{"formula": "MnNi2Al", "sg": "Cmmm", "case": "with the lattice vectors of MnPt2Al", "xc": "DFT (LDA)", "theoretical bandgap energy [eV]": 0.00}
{"formula": "ordered Ta0.5Nb0.5N", "sg": "Pmma", "case": "superlattice period 3 + 3", "xc": "HISS", "theoretical bandgap energy [eV]": 0.00}
{"formula": "BiCuO4", "sg": "Cmmm", "case": "-1% (001) biaxial strain", "xc": "MGGAC", "N(E) within ~0.2 eV of EF [states/eV per atom]": 0.395}
{"formula": "Ag2CdSnS4", "sg": "Pc", "xc": "r²SCAN+rVV10 and r²SCAN", "remark": "signs depend on the cell's orientation", "piezoelectric strain tensor component d11 [pC/N]": 12.2, "piezoelectric strain tensor component d12 [pC/N]": -7.3, "piezoelectric strain tensor component d13 [pC/N]": -6.2, "piezoelectric strain tensor component d15 [pC/N]": 2.0, "piezoelectric strain tensor component d24 [pC/N]": -0.5, "piezoelectric strain tensor component d26 [pC/N]": -20.7}
{"formula": "Ba8Ag2Sn", "sg": "P1", "xc": "DFT-r2SCAN", "average partial charge on barium by Bader partitioning [e]": 0.68, "average partial charge on silver by Bader partitioning [e]": -1.63, "average partial charge on tin by Bader partitioning [e]": -2.15}
{"formula": "Ca2Pt2Bi3", "sg": "C2/m", "xc": "r²SCAN+rVV10", "modulus of rigidity (G) [GPa]": 17.9, "Young's modulus [GPa]": 49.6, "Poisson's ratio": 0.38, "calculated density [g/cc]": 10.3, "bulk modulus −V(∂P/∂V) [GPa]": 71.1, "universal anisotropy factor AU": 0.68}
{"formula": "LaRh2P", "sg": "Cmcm", "xc": "DFT-r2SCAN", "5d-projected local density of states at the Fermi level per eV per lanthanum atom": 0.39, "4f-projected local density of states at the Fermi level per eV per lanthanum atom": 0.064, "4d-projected local density of states at the Fermi level per eV per rhodium atom": 0.44, "3p-projected local density of states at the Fermi level per eV per phosphorus atom": 0.25}
{"formula": "In2GeTe4", "sg": "P-3", "xc": "r²SCAN+rVV10", "magnetic moment [μB/atom]": 0.00}
{"formula": "AgAlTeSe", "sg": "Cc", "case": "(010) surface, outermost layer AgTe, subsurface AlSe, from the bulk band edges", "xc": "r²SCAN+rVV10", "surface ionisation energy [eV]": 5.60}
{"formula": "delafossite YCuO2", "sg": "R-3m", "case": "+2.4% biaxial strain in the (10-10) plane, other dimensions held", "xc": "QSGW", "theoretical lowest direct bandgap [eV]": 5.708}
{"formula": "SrAu2Ga", "sg": "R-3m", "xc": "DFT-r2SCAN", "volume [Å^3/atom]": 23.7}
{"formula": "Mg2MnTaO6", "sg": "P1", "case": "at 300 K", "xc": "r²SCAN+U", "frequency ω at which the normalized cumulative κL of 100 nm grains reaches 50% [cm-1]": 88, "frequency ω at which the normalized cumulative κL of 100 nm grains reaches 90% [cm-1]": 296}
{"formula": "Bi4Nb2O11", "sg": "P-1", "case": "holes", "xc": "r²SCAN+SOC", "remark": "The holes are so heavy that they may hop rather than move in bands, which the calculation assumes", "S at carrier concentration 1e+18 cm⁻³ and T = 600 K [μV/K]": 759, "S at carrier concentration 1e+19 cm⁻³ and T = 600 K [μV/K]": 560, "S at carrier concentration 1e+20 cm⁻³ and T = 600 K [μV/K]": 362, "S at carrier concentration 1e+21 cm⁻³ and T = 600 K [μV/K]": 160}
{"formula": "Z-phase TaCrN", "sg": "P4/nmm", "xc": "MACE-MPA-0 (machine-learned potential)", "remark": "without LO-TO splitting", "highest Γ-point phonon frequency [cm-1]": 407}
{"formula": "W4GaGeC2", "sg": "P-6m2", "xc": "DFT-r2SCAN", "basal-plane ρe-ph at room temperature [μΩ-cm]": 31.66, "c-axis resistivity due to electron-phonon scattering at room temperature [μΩ-cm]": 91.00, "electron-phonon interaction constant lambda": 1.075, "mean free path of electrons at room temperature [nm]": 2.722}
{"formula": "delafossite CuFeO2", "sg": "R-3m", "xc": "Boltzmann equation in the hybrid HSE06", "remark": "without scattering by spins", "ratio of maximum to minimum directional lattice thermal conductivity at room temperature from the Boltzmann transport equation with HSE06": 2.03, "lattice contribution to the thermal conductivity at room temperature, minimized over direction (Boltzmann equation, HSE06 hybrid functional) [W/m·K]": 17.87, "Tr(κph)/3 at room temperature at the HSE06 level [W/m·K]": 24.0, "experiment": "thermal conductivity = 8.6 W/(m K) (301 K)"}